Calculated properties

formula, space group, system, functional, remark, result, experimental value
RbPSe3, P3_121, -, r2SCAN+rVV10, -, P–Se nearest-neighbor distance 2.13 angstrom; shortest Se–Se bond length 2.32 angstrom; Rb–Se nearest-neighbor distance 3.45 angstrom, -
Rb2PdF6, Fm-3m, -, rev-vdW-DF2, -, calculated minimum vertical band gap 2.532 eV, -
MgCu2/4H-SiC(000-1) interface, -, -, r2SCAN with HSE06 band edges, this method failed its lab check, electron Schottky barrier 1.97 eV; hole Schottky barrier 1.17 eV, -
monoclinic Sr2CaWO6, -, electrons as charge carriers, HSE06+SOC, -, max. power factor/τ (T = 300 K) 13 ×10¹⁰ W/(m K² s); max. power factor/τ (T = 600 K) 33 ×10¹⁰ W/(m K² s); max. power factor/τ (T = 900 K) 42 ×10¹⁰ W/(m K² s), -
Ca2Ag2US6, C2/m, -, r2SCAN+rVV10, -, distance to the convex hull 63 meV/atom; E_coh per atom 4.58 eV per atom; D_calc 4.63 g/cm³; SOC-corrected formation energy -1.396 eV per atom, -
In4As3Se, I-42m, -, r2SCAN+rVV10, -, mean atomic volume 29.5 Å^3/atom, -
HfTiO4, P2_12_12, -, r2SCAN meta-GGA, -, refractive index na (E ∥ a) 2.394; n (E ∥ b) 2.384; index of refraction for c-polarized light 2.269, "HfTiO4 (orthorhombic, Pbcn): refractive index = 2.2 (film, at 550 nm, annealed, XPS Hf:Ti 0.38:0.62)"
Li3AlH6, P21/c, -, r2SCAN meta-GGA, -, mean atomic volume 8.2 Å^3/atom, Li3AlH6 (R-3): volume = 8.94 Å³/atom (diffraction)